First-principles data

Ba2RhPd3Bi4 [P-4m2]
functional: r2SCAN+rVV10
intraband plasma frequency: 4.06 eV
v$_{F}$,rms: 5.28 ×10⁵ m/s
resistivity–mean free path product (ρλ): 17.1 ×10⁻¹⁶ Ω m²
minimum plasma frequency: 1.39 eV
maximum plasma frequency: 4.87 eV
product of resistivity and electron mean free path along the most favourable axis: 12.1 ×10⁻¹⁶ Ω m²

monoclinic ordered ZnTe$_{0.5}$Se$_{0.5}$ [Cm, #8]
functional: r2SCAN+rVV10 and r2SCAN
Fröhlich coupling constant α for electrons: 0.297
electron polaron binding energy: 8.4 meV
effective mass of the electron polaron: 0.13 m0
hole Fröhlich parameter α$_{h}$: 0.577
hole polaron binding energy: 16 meV
hole polaron effective mass: 0.36 m0

NaNO2 [Imm2]
functional: r²SCAN
m$_{e}$*: 3.20 m0

Sb-doped Y$_{3}$Si$_{5}$(0001)/Si(111) interface (Sb on Si site), 0.65 × 10¹⁴ atoms per square centimeter
functional: r²SCAN
remark: the Fermi level reaches a band edge; an idealized interface; this method failed its lab check
Δφ$_{Bn}$, doped minus clean interface: -0.05 eV

amorphous SrO on InAlAs2
functional: dielectric-dependent PBE0
remark: a learned potential made the glass; this method failed its lab check
calculated insulator band gap: 4.125 eV

monoclinic AuSrO$_{2}$ [C2/m, #12]
functional: r²SCAN
max. phonon frequency: 642 cm⁻¹
maximum ω$_{LO}$(Γ): 642 cm⁻¹
DOS-weighted average phonon frequency ω$_{av}$: 262 cm⁻¹
first-moment Debye temperature: 502 K
max. phononic bandgap width: 22 cm⁻¹
zero-point vibrational energy (ZPVE): 48.7 meV atom⁻¹

monoclinic Mg$_{7}$Si$_{8}$O$_{24}$ [C2/m, #12]
functional: r²SCAN
vibrational contribution to the free energy at 50 K: 93 meV atom⁻¹
vibrational contribution to the free energy at 100 K: 93 meV atom⁻¹
vibrational contribution to the free energy at 200 K: 87 meV atom⁻¹
vibrational contribution to the free energy at 298 K: 76 meV atom⁻¹
vibrational contribution to the free energy at 600 K: 11 meV atom⁻¹
vibrational contribution to the free energy at 1000 K: -127 meV atom⁻¹

Fm-3m Rb2PbCl6(100) on I-42m Zr3GeO8(001)
functional: r2SCAN+rVV10
work of separation: 0.26 J/m^2
minimum distance across the interface d$_{min}$: 2.96 angstrom
interface dipole (ID): -1.36 eV

monoclinic C$_{22}$H$_{27}$Cl$_{2}$NSn [C2, #5]
functional: r2SCAN+rVV10
m$_{e}$* at 2° from c: 2.1 m0
m$_{e}$* at 2° from the (100) plane normal: 22 m0
m$_{e}$*[010]: 31 m0

monoclinic Pt$_{2}$Ca$_{2}$Ge [C2/c, #15]
functional: r²SCAN
single-crystal elastic constant C46: 6.7 GPa

orthorhombic GaCoY(1 0 1) slab [Pnma, #62], outermost layer Y, subsurface YGa
functional: r²SCAN
electron work function: 3.09 eV

monoclinic RuCoLa$_{2}$O$_{6}$ [P2$_{1}$/c, #14]
functional: r2SCAN+U
hole eff. mass (b direction): 2.1 m0
hole effective mass along [100]: 4.9 m0

monoclinic Mg$_{2}$Ag$_{2}$SrLi$_{4}$Na$_{3}$Te$_{8}$(2 0 1) slab [C2/m, #12]
functional: r²SCAN
electron work function: 4.71 eV

tetragonal IrCr$_{5}$ [P4/mmm, #123], in the Co$_{5}$Ir lattice
functional: PBEsol+DMFT
calculated electronic band gap: 0.00 eV

monoclinic BiLa$_{4}$PSe$_{2}$ [P2/m, #10]
functional: r2SCAN+rVV10
Re(ε) at 633 nm: 7.3
optical dielectric constant (imaginary part, 633 nm): 3.6

hexagonal Pt$_{2}$LaSrP$_{2}$ [P6$_{3}$/mmc, #194], neutral $\mathrm{O_{i}}$, 36-atom host supercell, chemical potentials taken from the elemental phases
functional: MACE-MPA-0 (machine-learned potential)
formation energy: -2.52 eV

orthorhombic CsS(011)/hexagonal YCuO$_{2}$(10-10) heterojunction
functional: r2SCAN+rVV10 with HSE06 band edges
valence band lineup (film measured from the substrate): 1.84 eV
conduction band lineup (film measured from the substrate): 0.615 eV

monoclinic In$_{2}$AuCuPd$_{6}$ [C2, #5], 1/1 SL
functional: r2SCAN+SOC
mean density of states in a window of roughly ±0.4 eV centred on E$_{F}$: 0.384 states/eV per atom

AlV$_{2}$C MAX phase [P6$_{3}$/mmc, #194]
functional: MS2
P-wave velocity: 8.61 km/s
transverse sound velocity: 5.25 km/s
Debye temperature (Θ$_{D}$): 758 K
experiment: longitudinal speed of sound 7.989 km/s (polycrystal, ultrasonic speeds of sound), transverse speed of sound 4913 m/s (211 MAX phase), Debye temperature 681 K (211 MAX phase, calorimetric)

tetragonal AlCrV [I4mm, #107]
functional: r2SCAN + spin-orbit coupling
V orbital moment for magnetization along the c axis: -0.017 μB
m$_{L}$(V) with spins along the a direction: -0.016 μB

Ca$_{x}$Sr$_{1-x}$O (x = 0.631) [Fm-3m, #225], random mixed crystal
functional: r²SCAN
formation enthalpy: -3.10 eV atom⁻¹

rhombohedral NbZr$_{4}$Mg$_{3}$N$_{8}$ [R-3m, #166]
functional: r²SCAN
G: 155 GPa
Young's modulus E: 376 GPa

Sr7Ca2Al3O12F3 [P1]
functional: r²SCAN
m$_{e}$*: 0.44 m0

orthorhombic ScRb$_{3}$Sb$_{2}$ [Ibam, #72]
functional: r2SCAN+rVV10 shifted to the HSE06 gap
calculated absorption edge offset above E$_{g}$: 0.37 eV
E$_{onset}$ (direct absorption, α = 10/μm): 2.23 eV
direct absorption coefficient at 589 nm: 7.2 per μm
ideal solar cell efficiency for a 0.5 μm thick absorber with direct absorption only: 20.6 %

triclinic BeLiBO$_{3}$ [P-1, #2]
functional: r²SCAN
vibrational contribution to the free energy at 50 K: 112 meV atom⁻¹
vibrational contribution to the free energy at 100 K: 112 meV atom⁻¹
vibrational contribution to the free energy at 200 K: 108 meV atom⁻¹
vibrational contribution to the free energy at 298 K: 100 meV atom⁻¹
vibrational contribution to the free energy at 600 K: 47 meV atom⁻¹
vibrational contribution to the free energy at 1000 K: -73 meV atom⁻¹

AgAuBr4 [C2/c]
functional: r2SCAN+rVV10
average partial charge on silver by Bader partitioning: 0.53 e
average partial charge on gold by Bader partitioning: 0.53 e
average partial charge on bromine by Bader partitioning: -0.27 e

HfN [P63/mmc]
functional: r²SCAN
main component V$_{zz}$ of the EFG tensor at Hf: 1.96 ×10²¹ V/m²
asymmetry parameter η of the Hf EFG tensor: 0.00
unsigned quadrupole coupling constant (QCC) of Hf: 160 MHz
position of the highest-frequency peak in the hafnium NQR spectrum: 34.3 MHz
main component V$_{zz}$ of the EFG tensor at N: -1.74 ×10²¹ V/m²
asymmetry parameter η of the N EFG tensor: 0.00

Al2PtPd [P4/mmm]
functional: GGA-PBEsol
lowest optical phonon frequency at Γ (imaginary shown as negative): 75.25 cm⁻¹

rhombohedral ordered Mg$_{0.25}$Hg$_{0.75}$S$_{0.5}$Se$_{0.5}$ [R3m, #160], -1% isotropic strain within the (0001) plane
functional: HSE
calculated electronic band gap: 0.51 eV

TaVCrRu [F-43m]
functional: r²SCAN
450 nm reflectance: 63 %
550 nm reflectance: 62 %
633 nm reflectance: 64 %
650 nm reflectance: 65 %

LiMg2InSe4 [Pmn21], N on Se's site, site 2a at 0 0.83 0.12
functional: r2SCAN+rVV10 with HSE06 band edges
ZPL of the conduction-band-to-defect transition (initial charge state 0): 2.17 eV
average phonon energy for electron capture in charge state 0: 34 meV
luminescence peak if a centre of charge 0 captures an electron radiatively: 1.60 eV

KGd2CuMo4O16 [C2/c], 155Gd Mössbauer spectrum
functional: r²SCAN
isomer shift δ at the Gd site referred to a source embedded in SmPd$_{3}$: 0.58 mm/s
Gd quadrupole interaction eQV_zz: -2.19 mm/s
main component V$_{zz}$ of the EFG tensor at Gd: -4.98 ×10²¹ V/m²
asymmetry parameter η of the Gd EFG tensor: 0.54